{"compound": "CuNd₂BaO₅", "space_group": "P4/mbm", "method": "DFT-r2SCAN", "current spin polarization P (maximized over direction) [%]": 0.0, "largest altermagnetic band splitting [eV]": 0.00, "average AM spin splitting [eV]": 0.000, "energy of the lowest non-altermagnetic order relative to the lowest altermagnetic order [meV per magnetic atom]": -1.5}
{"compound": "LaLuO3", "space_group": "R3c", "method": "DFT-HSE06", "volume per atom [Å^3/atom]": 15.1}
{"compound": "AuNiGd₂", "space_group": "Amm2", "method": "DFT-r2SCAN", "theoretical density [g/cc]": 10.47, "formation energy ΔEcp relative to the most competing phases [meV per atom]": 31, "cohesive energy per atom [eV per atom]": 4.60, "DOS at EF [per eV per atom]": 0.70}
{"compound": "ZnBe₂Ir", "space_group": "Fm3̄m", "system": "element: Zn", "method": "a learned potential, harmonic, on a structure that the potential relaxed and DFT didn't", "wavenumber of the lowest-lying q = 0 optical phonon computed with an ML potential (negative for an unstable mode) [cm⁻¹]": 160, "highest Γ-point phonon frequency without LO-TO splitting (machine-learning potential) [cm⁻¹]": 436, "MLIP-predicted frequency of the softest cell-doubling mode (negative for an unstable mode) [cm⁻¹]": 59, "MLIP minimum phonon frequency ω_min (negative if imaginary, otherwise 0) [cm⁻¹]": 0, "highest phonon frequency from a machine-learned interatomic potential [cm⁻¹]": 474, "average vibrational frequency calculated with a machine-learned force field [cm⁻¹]": 271}
{"compound": "tetragonal SrTiO3", "space_group": "I4/mcm", "method": "r2SCAN with independent particles and HSE06's gap, at 589 nm", "birefringence Δn at 589 nm for a photon energy below the direct gap": 0.001, "refractive index at 589 nm (for photon energies below the direct gap)": 2.32}
{"compound": "BiPb₂Au₃", "space_group": "P3m1", "method": "r2SCAN with spin-orbit coupling", "r2SCAN mean spin splitting at EF [meV]": 165}
{"compound": "zinc-blende CdTe", "space_group": "F4̄3m", "system": "under biaxial strain of +1.5% in the (111) plane", "method": "Stillinger-Weber (force field)", "volume per atom [Å^3/atom]": 35.1, "experiment": "unstrained CdTe (F-43m): volume = 34.01 Å³/atom (diffraction)"}
{"compound": "WMo", "space_group": "P21/m", "method": "DFT-r2SCAN", "volume per atom [Å^3/atom]": 15.8}
{"compound": "TlSrPOS3", "space_group": "Pnma", "method": "DFT-r2SCAN", "ΔEf [eV per atom]": -1.44}
{"compound": "FeMgF₅", "space_group": "C2/c", "method": "r2SCAN+U", "maximum local moment m_max [Bohr magnetons]": 4.07, "spontaneous magnetization [T]": 0.00, "ferromagnetic stabilization energy relative to the lowest competing magnetic order [meV per magnetic atom]": -22}
{"compound": "Ni₉Ti₂Hf", "space_group": "C2/m", "system": "non-spin-polarized", "method": "DFT-r2SCAN", "volume per atom [Å^3/atom]": 11.8}
{"compound": "Pd₃Ge", "space_group": "I4/mcm", "method": "DFT-r2SCAN", "DOS at EF [per eV per atom]": 0.146}
{"compound": "double perovskite AgCs₂AsBr₆", "method": "DFT-PBEsol", "min. optical phonon freq. at Γ (imag. as negative) [cm⁻¹]": 25.86}
{"compound": "GaP, doped with 10^18.95 cm⁻³ Be and 10^17.3 cm⁻³ S, grown at 1000 °C with anion share 0", "method": "VASP (PBEsol)", "remark": "in holes, at the solubility limit", "log10 doping limit (cm⁻³)": 20.15}
{"compound": "ZrNbN", "space_group": "P3m1", "method": "DFT-PBE", "average DOS within approximately ±0.2 eV of the Fermi level [states/eV per atom]": 0.329, "⟨vF⟩ [10⁵ m/s]": 3.373}
{"compound": "BPSe₄", "space_group": "I4̄", "method": "MACE-MPA-0 (machine-learned potential)", "min. optical phonon freq. at Γ (imag. as negative) [cm⁻¹]": 67.57}
{"compound": "HgMgLi₂", "space_group": "F4̄3m", "method": "DFT-r2SCAN", "photon-energy span of the optically clear window above the lowest-lying plasmon mode [eV]": 0.00, "width of the spectral range with hyperbolic behavior [eV]": 0.00, "chroma √(a*² + b*²)": 30, "L* value": 85, "a* (redness/greenness)": 19, "colour coordinate b*": 23}
{"compound": "Sb₂O₃", "space_group": "P2₁/c", "method": "DFT-r2SCAN", "theoretical density [g/cc]": 5.11, "formation energy ΔEcp relative to the most competing phases [meV per atom]": 48, "cohesive energy per atom [eV per atom]": 4.08, "experiment": "Sb2O3 (phase not stated): density = 5.67 g/cm³ (printed as specific gravity), cohesive energy = 4.14 eV per atom (heats of formation)"}
{"compound": "Sn₄PdRh₂Mg₂", "space_group": "I4̄m2", "method": "DFT-r2SCAN", "ΔEf [eV per atom]": -0.48}
{"compound": "Mn₂CaN₃", "space_group": "P3₁12", "method": "DFT-r2SCAN", "ΔEf [eV per atom]": -0.67}
{"compound": "CuYO₂", "space_group": "R3̄m", "system": "cell parameters taken from LaCuO₂", "method": "DFT-PBE", "CBM effective mass [m0]": 0.76}
{"compound": "gallium-doped germanium grown at 700 °C with a dopant concentration of 10^19.15 cm⁻³", "method": "VASP (PBEsol with hybrid band edges)", "log10 p (cm^-3)": 19.15, "decimal logarithm of the solubility in atoms per cubic centimetre": 20.49, "chemical potential excess over saturation [eV]": -0.666}
{"compound": "Ta14Re2PdSe2", "space_group": "I4/mmm", "method": "r2SCAN+rVV10", "volume per atom [Å^3/atom]": 17.6}
{"compound": "Nb₂K₂O₅", "space_group": "P4/mmm", "method": "r2SCAN, from the optical spectrum", "ωp,intra [eV]": 3.96}
{"compound": "Cu3TaTe4", "space_group": "P-43m", "method": "DFT-r2SCAN", "remark": "without LO-TO splitting", "highest Γ-point phonon frequency [cm⁻¹]": 225}
{"compound": "AuAgPt₂", "space_group": "R3̄m", "system": "compare: mixture", "method": "BEEF-vdW against the same mixture", "BEEF-vdW energy relative to the mixture of competing phases [meV per atom]": 22}
{"compound": "AlAuS₂", "space_group": "R3̄m", "method": "DFT-r2SCAN", "largest principal effective mass of holes [m0]": 0.67, "vertical energy spacing from the valence band edge to the next band below [eV]": 1.16, "minimum vertical separation between the two lowest conduction bands near the CBM [eV]": 1.83, "smallest separation ΔE_min to the next band for near-edge hole states [eV]": 0.06, "energy of the lowest opposite-spin conduction state above the conduction band minimum [eV]": 0.00, "energy separation between the VBM and the opposite-spin valence band edge [eV]": 0.00}
{"compound": "Ba₂UO₁₀P₂", "space_group": "C2/m", "method": "DFT-r2SCAN", "theoretical minimum direct band gap [eV]": 2.52}
{"compound": "Mg₂CaAs₂", "space_group": "P3̄m1", "system": "ε_biax = +1.5% in the (0001) plane, all other strains zero", "method": "HSE06@PBE", "theoretical band gap [eV]": 1.86}
{"compound": "LiF·2H2O", "space_group": "P41212", "method": "r2SCAN+rVV10", "theoretical minimum direct band gap [eV]": 6.46}
{"compound": "ThOF₂", "space_group": "P2₁/m", "method": "DFT-r2SCAN", "ΔEf [eV per atom]": -4.29, "experiment": "ThOF2 (phase not stated): formation enthalpy = -1665.2 kJ/mol (298 K)"}
{"compound": "UNa₄O₅", "space_group": "I4/m", "system": "temperature: 300", "method": "DFT-r2SCAN", "maximum directional lattice thermal conductivity at 300 K from the Boltzmann transport equation with r2SCAN [W/mK]": 6.66, "κL (avg., isotopically pure, 300 K, r2SCAN-BTE) [W/mK]": 5.53, "four-phonon scattering fraction for heat-carrying modes at 300 K from the Boltzmann transport equation with r2SCAN [%]": 12, "κ-weighted median phonon MFP (r2SCAN, BTE, 300 K) [nm]": 50.5}